Computed values

* AlB2-type NbB2 (P6/mmm): PET-OMAD-S (machine-learned potential) lowest optical phonon at the zone centre (negative if imaginary) 402.6 cm⁻¹, mean linear thermal expansion coefficient at 300 K 8.094 10⁻⁶/K, thermal expansion coefficient across the c axis at 300 K -4.020 10⁻⁶/K, thermal expansion coefficient along the c axis at 300 K 32.32 10⁻⁶/K, mean Grüneisen parameter at 300 K 2.009, heat capacity at constant pressure at 300 K 50.61 J/(mol K) [measured: linear thermal expansion coefficient = 8 10⁻⁶/K, linear thermal expansion coefficient = 5.51 10⁻⁶/K (polycrystal, in the basal plane, 298 to 1023 K, high-temperature X-ray diffraction), linear thermal expansion coefficient = 8.5 10⁻⁶/K (powder, along c, 300 K, high-temperature X-ray diffraction), heat capacity = 48 J/(mol K) (hexagonal)]